Simulation summary

Task: estimate the r²SCAN+rVV10 result for Ra₂HOAt (C2/m, no. 12).
Answer: mh* along b 1.8 mₑ, effective mass of holes in the a direction 3.2 mₑ and effective hole mass along the ab-plane normal 29 mₑ

Q: What does r²SCAN + SOC give for p-type carriers in hafnium pentatelluride (Cmcm, no. 63) (remark: The undoped crystal's own electrons and holes change the coefficient by 10 μV/K or more up to 10¹⁹ per cm³ at 300 K, up to 10²⁰ at 600 K and up to 10²⁰ at 900 K, and the second set's often at heavier doping and lower temperature too. Those values, of which some even have their sign reversed, hang on the gap, and on giving electrons and holes the same relaxation time. r2SCAN can close a real gap. HSE06 gives these bands a gap of 0.06 eV)?
A: The S (600 K, doping 1e+18 cm⁻³) is -73 μV/K, the S (600 K, doping 1e+19 cm⁻³) is -44 μV/K and the S (600 K, doping 1e+20 cm⁻³) is 95 μV/K.

Task: estimate the PBEsol result for CaPbSSe (R3m, no. 160).
Answer: B0 56 GPa

Task: estimate the r2SCAN result for Nb3V on amorphous ZrO2 (remark: a learned potential made the glass; this method failed a lab check: effective work function on HfO₂).
Answer: effective work function (EWF) 3.925 eV

Task: estimate the r2SCAN result for Pd₅In₂Ge (Pbam, no. 55).
Answer: density 10.70 g/cm³, energy relative to the most stable decomposition products 23 meV/atom, atomization energy per atom 4.19 eV per atom and D(EF) 0.34 per eV per atom

Task: estimate the HSE06 result for ordered Ga₀.₂₅Al₀.₇₅As (Pmm2, no. 25).
Answer: atomic volume 22.9 Å³/atom

Q: What does HSE06 give for MnPS3 (R-3)?
A: The calculated energy gap is 3.07 eV.
As measured, MnPS3 (C2/m) has an optical gap of 2.94 eV (with localised transitions between d levels at lower energies, at 5 K).

Task: estimate the PBEsol result for Ti₅Fe (P4/mmm, no. 123).
Answer: elastic modulus C33 167.2 GPa, elastic modulus C44 62.39 GPa, Poisson's ratio νH in the Hill approximation 0.325, isotropic aggregate VP 6.160 km s⁻¹, polycrystalline transverse sound velocity 3.135 km s⁻¹ and elastic-constant Debye temperature TD 422.3 K

Task: estimate the HSE06 result for substitutional erbium on the magnesium site (Er_Mg) in magnesium selenate (Cmcm, no. 63) (remark: 4f levels left out).
Answer: (+1/-1) thermodynamic transition level above the valence band edge 4.03 eV and (+1/-1) thermodynamic transition level below the conduction band edge 1.32 eV

Q: What does r2SCAN give for Pd2PtSb (P4/mmm)?
A: The 4d-projected local density of states at the Fermi level per eV per palladium atom is 0.63, the 5d-projected local density of states at the Fermi level per eV per platinum atom is 0.64, the 5s-projected local density of states at the Fermi level per eV per antimony atom is 0.093 and the 5p-projected local density of states at the Fermi level per eV per antimony atom is 0.86.

Q: What does r2SCAN give for Ag₂In₂GeO₆ (C2/m, no. 12)?
A: The m*h (6° off [101̄]) is 1.4 mₑ, the mh* along b is 1.5 mₑ and the m*h (2° off [101]) is 4.5 mₑ.

Q: What does r2SCAN give for YTh₃O₈ (C2/m, no. 12)?
A: The effective mass of electrons is 3.10 mₑ.

Q: What does r²SCAN+rVV10 give for Na₂CrU₂Se₆ (C2/m, no. 12)?
A: The atomic volume is 26.2 Å³/atom.

Q: What does PBEsol give for Mn₂GeSe₄ (I4̄2m, no. 121) (-1.6% uniaxial strain along [001]) (remark: doubtful)?
A: The hole effective mass mh* harmonically averaged over directions is 2.358 mₑ.

Task: estimate the r²SCAN+rVV10 result for R-3m RbErO2(10-14) on F-43m GaSb(110).
Answer: work of separation (WoS) 0.49 J/m^2, closest atomic contact across the interface 1.87 Å and dipole-induced potential shift at the interface -2.21 eV

Q: What does PBEsol give for SrY2Al9 (R-3m) (remark: without LO-TO splitting)?
A: The highest optical phonon frequency at Γ is 376 1/cm.

Task: estimate the r2SCAN result for VRhPt₁₄ (P4/mmm, no. 123).
Answer: enthalpy of formation -0.16 eV per atom

Task: estimate the r²SCAN+rVV10 result for Ti(0001)/Ti-terminated Ti₅Si₃(101̄1) (Mn5Si3 structure).
Answer: interfacial cleavage energy 4.07 J/m^2, metal–substrate work of adhesion Wa (not exceeding 2σ_metal) 4.07 J/m^2, contact angle 46 deg and interlayer distance at the interface 1.77 Å

Q: What does r²SCAN+rVV10 give for tin selenohypodiphosphate (Pc, no. 7)?
A: The B0 is 22 GPa.

Task: estimate the HSE06 result for BaZrS3 (C2/m).
Answer: calculated energy gap 0.90 eV
Experimentally, BaZrS3 (perovskite, Pnma) has a band gap of 1.73 eV (direct, UV-Vis and photoluminescence).

Q: What does r2SCAN give for the 2p core orbital of gallium in L10-ordered MnGa (reference: gallium, in space group 64)?
A: The binding energy with respect to EF is 1116.31 eV, the XPS binding energy shift is -0.09 eV, the initial-state component of the XPS chemical shift is -0.16 eV and the core-level shift due to final-state effects is 0.07 eV.

Q: What does r2SCAN give for La₂AlN₃ (C2/c, no. 15)?
A: The second-order elastic constant C44 is 71.8 GPa, the second-order elastic constant C55 is 87.2 GPa, the second-order elastic constant C66 is 34.8 GPa, the second-order elastic constant C15 is -23.4 GPa, the second-order elastic constant C25 is -9.9 GPa and the second-order elastic constant C35 is -3.4 GPa.

Q: What does r²SCAN+U give for MnFeP4O12 (C2/c) (at 300 K)?
A: The frequency at 50% cumulative lattice thermal conductivity for 100 nm grains is 87 1/cm and the frequency at 90% cumulative lattice thermal conductivity for 100 nm grains is 328 1/cm.

Q: What does r2SCAN give for Zn₂AlCr₃S₈ (R3̄m, no. 166) (remark: without LO-TO splitting)?
A: The highest optical phonon frequency at Γ is 406 1/cm.